Calculated properties

* La3ScO6 in R-3, Cl interstitial defect (Cl_{i}): r²SCAN, against HSE06's band edges defect's donor level, below the conduction-band bottom 3.99 eV, defect's deepest level, from the nearer band edge 1.65 eV, defect's acceptor level, above the valence-band top 1.65 eV
* hexagonal InGaO3 (10-12) on a cubic RbBr (100) substrate: r²SCAN+rVV10 with HSE06 band edges valence offset (film less substrate) -1.47 eV, conduction offset (film less substrate) -3.53 eV
* RhPtCu2Al2 in Fmm2: DFT-PBEsol density of states within about 0.2 eV of the Fermi level 0.537 states/eV per atom
* Sr2ZnSbAs in P21/m: r²SCAN+rVV10 hole mass (along b) 0.095 m_e, hole mass (at 5° from the normal to the ab plane) 0.64 m_e, hole mass (at 5° from a) 0.91 m_e
* B3 aluminum arsenide, complex of a H interstitial defect and C at the As position (H_{i}–C_{As}): DFT-HSE06 transition level above valence band (0/-2) 1.65 eV, transition level below conduction band (0/-2) 0.44 eV
* Mo3AlB4 in Pmmm: DFT-r2SCAN states at the Fermi level per eV per atom of its element (Mo 4d) 0.72, states at the Fermi level per eV per atom of its element (Al 3p) 0.089, states at the Fermi level per eV per atom of its element (B 2p) 0.068
* CdIn2GeN4 in I-42m: DFT-r2SCAN density 6.83 g/cm³, energy above competing phases 16 meV/atom, cohesive energy 3.70 eV/atom
* AgZn3(CO3)4 in C2, T = 600 K: DFT-r2SCAN cubic forces at classical thermal displacements percent of harmonic 19, four phonon percent of heat carrying phonons scattering 21, tunnelling percent of conductivity 44
* TbB4 in P4/mbm: DFT-PBEsol bulk modulus 188 GPa; vs lab value: bulk modulus 176.1 GPa (powder, 295 K, diamond-cell XRD to 10 GPa)
* Cu3Sn2Sb(10-10) surface in P63/mmc: r²SCAN+rVV10 work function 4.56 eV
* InAl2NP2 in Imm2: r²SCAN-L calculated band gap 1.22 eV
* Ca4BiSbO in I4mm, positive charge carriers (holes): r²SCAN + SOC (remark: The undoped crystal's own electrons and holes change the coefficient by 10 μV/K or more up to 10¹⁸ per cm³ at 900 K, and the second set's often at heavier doping and lower temperature too. Those values hang on the gap, and on giving electrons and holes the same relaxation time. r2SCAN usually makes a gap too narrow. HSE06 gives these bands a gap of 1.09 eV) highest power factor over relaxation time (300 K) 4.2 ×10¹⁰ W/(m K² s), highest power factor over relaxation time (600 K) 13 ×10¹⁰ W/(m K² s), highest power factor over relaxation time (900 K) 21 ×10¹⁰ W/(m K² s)
* CdInSbS in R3m, at 300 K: r²SCAN+rVV10 lattice thermal conductivity within one 100 nm grain (a) 3.5 W/(m K), lattice thermal conductivity within one 100 nm grain (b) 3.5 W/(m K), lattice thermal conductivity within one 100 nm grain (c) 2.6 W/(m K)
* BaScAs(101) surface in P4/nmm, 7.9 Å thick film: BEEF-vdW density of states within about 0.2 eV of the Fermi level 1.251 states/eV per atom
* GdZrSb in I4/mmm, external pressure of 4 GPa: DFT-PBEsol volume 23.8 Å³ per atom
* RbCu2OsCl8 in P-1: r²SCAN+rVV10 states at Fermi level with spin-orbit coupling 0.16 per eV per atom, cohesive energy with spin-orbit coupling 3.29 eV/atom
* VTa4NbC6 in P-3m1: DFT-PBEsol lowest optical phonon at the zone centre (negative if imaginary) 79.64 cm⁻¹
* CoMnCrO4 in Imma: DFT-HSE06 sizes of the largest moments within atomic spheres (Mn) 3.99 μB, sizes of the largest moments within atomic spheres (Cr) 2.45 μB
* Fe3Co in Pmma: DFT-r2SCAN shear modulus 100 GPa, Young's modulus 257 GPa, Poisson ratio 0.28, density 8.20 g/cm³, hydrostatic bulk modulus 197 GPa, universal anisotropy index 0.49
* amorphous La63Zr16Hf12Ti9 oxide: r²SCAN+rVV10 (remark: a learned potential made the glass; this method failed its lab check; its conductivities tend to be low) Allen-Feldman thermal conductivity at 300 K 0.759 W/(m K), thermal diffusivity at 300 K 0.340 mm²/s
* Ba2YZrO6 in C2/m: DFT-r2SCAN magnetisation 0.073 T, spin polarisation at Fermi level -100 %
* Sc4AsS3(101) surface in I4/mmm, top layer a half layer of ScS, then ScS and ScAs: DFT-r2SCAN surface energy 0.98 J/m²
* Rb2Li2TiS4 in P42/mcm: DFT-HSE06 calculated band gap 3.32 eV
* V5Mn6Ge in Cmmm: DFT-r2SCAN states at the Fermi level per eV per atom of its element (V 3d) 0.30, states at the Fermi level per eV per atom of its element (Mn 3d) 0.29, states at the Fermi level per eV per atom of its element (Ge 4s) 0.036, states at the Fermi level per eV per atom of its element (Ge 4p) 0.24